Calculated properties

As measured, SrY2O4 (Pnma) has a band gap of 6.1 eV (vacuum-ultraviolet reflectance).
Q: What does DD-RSH-CAM with spin-orbit coupling give for SrY2O4 (Pnma)?
A: The computed band gap Eg is 6.73 eV.